As measured, NiAl (Pm-3m) has a Poisson's ratio of 0.307. Calculations on B2 nickel monoaluminide [#221] with PBEsol yield a maximum zone-centre phonon frequency ω_max of the modelled cell of 343.5 cm-1, a Poisson's ratio (Hill) of 0.301, a polycrystalline longitudinal elastic wave velocity v_l of 6.780 km/s, an aggregate shear-wave velocity V_S of 3.615 km/s and an elastic Debye temperature θ_D of 529.1 K.
Calculations on HgTl₂GeS₄ [#31] with r2SCAN yield an average volume per atom of 29 A^3/atom.
Calculations on SnInNaTe₄ [#82] with HSE06 yield a theoretical energy gap of 1.9 eV.
Calculations on Fe₂BaSe₂S₂ [#8] with r2SCAN yield a ΔE_f of -1.1 eV/atom.
Calculations on TaGa3 [I4/mmm] (+1.2% biaxial strain in the (001) plane) with PET-MAD-S 1.6 (machine-learned potential) yield an elastic strain energy of 3.664 meV per atom and a ⟨σ_∥⟩ (tension positive) of 3.111 GPa.
Experiment gives unstrained LaGaO3 (Pnma) a band gap of 4.4 eV. With HSE06, we obtain for LaGaO3 [Imma] (-1.5% uniaxial strain along [001]) a theoretical min. direct gap of 5.133 eV.
Calculations on PbSb2Te4 [R-3m] with rev-vdW-DF2 yield a theoretical density of 6.92 g/cm^3.
Calculations on TiRuRhIn [F-43m] with PBEsol yield a magnetic moment per atom of 0.0 μB/atom.
Calculations on Mo4SbAs3 [Pm] with r2SCAN yield a modulus of rigidity (G) of 77 GPa and a tensile modulus of 201 GPa.
With r2SCAN, we obtain for NaNi3O6 [Cm] a ΔE_f of -1.2 eV/atom.
Calculations on Li7Si2O6(AsO4) [Cm] with HSE06 yield a theoretical energy gap of 6.7 eV.
With PBE+D3(BJ), we obtain for GaBNAs [P-6m2] (+0.5% biaxial strain in the (0001) plane) a theoretical energy gap of 0.0 eV.
Calculations on AlTl₂F₅ [#123] with r2SCAN yield a magnetic moment per atom of 0.0 μB/atom.
With r2SCAN, we obtain for CdAg₂Zr [#225] a theoretical density of 9.19 g/cm^3, a decomposition energy (negative if stable) of -3 meV per atom, an atomisation energy per atom of 3.22 eV/atom and a total DOS at the Fermi energy of 0.37 per eV per atom.
Experiment gives SrF2 (Fm-3m) a volume of 16.26 Å³/atom (diffraction). Calculations on cubic SrF2 [Fm-3m] with r2SCAN yield an average volume per atom of 16 A^3/atom.
Calculations on the (010) surface of SrCaNi4As4 [C2/m] (6.1 Å film) with PBEsol yield a theoretical energy gap of 0.0 eV.